Calculated properties

With r2SCAN meta-GGA, we obtain for tetragonal Ba₂Ag₄Ga₃Sn (P-4m2, no. 115) a K0 of 55 GPa.

With r2SCAN meta-GGA, we obtain for Lu-123 (Ba₂LuCu₃O₇) a K0 of 127 GPa.

Calculations on tetragonal MgNi₂P₂ (I4/mmm, no. 139) with r2SCAN meta-GGA yield a K0 of 145 GPa.

Calculations on rhombohedral Ti₇Al₆ (R-3m, no. 166) with r2SCAN meta-GGA yield a K0 of 114 GPa.

With r2SCAN meta-GGA, we obtain for cubic V₆CoAs (Pm-3, no. 200) a K0 of 204 GPa.

When MnB4 (P21/c) is measured, the bulk modulus is 254 GPa (monoclinic, Peierls-distorted, synchrotron powder X-ray diffraction in diamond anvil cell). With r²SCAN, Reuss's bound at 300 K, we obtain for monoclinic MnB₄ (P2₁/c, no. 14) a K0 of 260 GPa.

Calculations on orthorhombic Y₅MgAu₆ (Immm, no. 71) with r2SCAN meta-GGA yield a K0 of 84 GPa.

Calculations on rhombohedral Bi₆MoO₁₂ (R-3, no. 148) with r2SCAN meta-GGA yield a K0 of 69 GPa.

Calculations on orthorhombic Cs₂ZnI₄ (Pnma, no. 62) with r²SCAN+rVV10 yield a K0 of 12 GPa.

Calculations on rhombohedral KSc(CO₃)₂ (R-3, no. 148) with r2SCAN meta-GGA yield a K0 of 52 GPa.

With DFT (PBEsol), we obtain for orthorhombic Sr₃MgIn (Cmcm, no. 63) a K0 of 21 GPa.

Experiment gives Al5O6(BO3) (Cmc21) a bulk modulus of 148 GPa (ceramic, 99% dense). Calculations on orthorhombic Al₅O₆(BO₃) (Cmc2₁, no. 36) with r2SCAN meta-GGA yield a K0 of 174 GPa.

Calculations on orthorhombic Gd₃RuO₇ (Cmcm, no. 63) with r2SCAN meta-GGA yield a K0 of 148 GPa.

Calculations on PtRuCuAl3 (Pmm2) with DFT (PBEsol) yield a K0 of 143 GPa.

With r2SCAN meta-GGA, we obtain for hexagonal HfRe₂ (P6₃/mmc, no. 194) a K0 of 276 GPa.

Calculations on monoclinic ScP₅ (P2₁/m, no. 11) with r²SCAN+rVV10 yield a K0 of 75 GPa.

Calculations on trigonal Rb₃Ti₈O₈N₄ (P-3m1, no. 164) with r2SCAN meta-GGA yield a K0 of 137 GPa.

Calculations on CaWON2 (P1) with r2SCAN meta-GGA yield a K0 of 154 GPa.

Calculations on trigonal W₂RuPd₂Si₄ (P3m1, no. 156) with DFT (PBEsol) yield a K0 of 181 GPa.

Calculations on trigonal Sb₂S (P-3m1, no. 164) with r²SCAN+rVV10 yield a K0 of 36 GPa.

With r2SCAN meta-GGA, we obtain for tetragonal LiAlGeTe₄ (I-4, no. 82) a K0 of 22 GPa.

Calculations on hexagonal TaCrSi (P-62m, no. 189) with r2SCAN meta-GGA yield a K0 of 240 GPa.

With r2SCAN meta-GGA, we obtain for orthorhombic Pd₆Au₅Sb (Immm, no. 71) a K0 of 157 GPa.

Calculations on cubic Ba₂PdInO₆ (Fm-3m, no. 225) with r2SCAN meta-GGA yield a K0 of 144 GPa.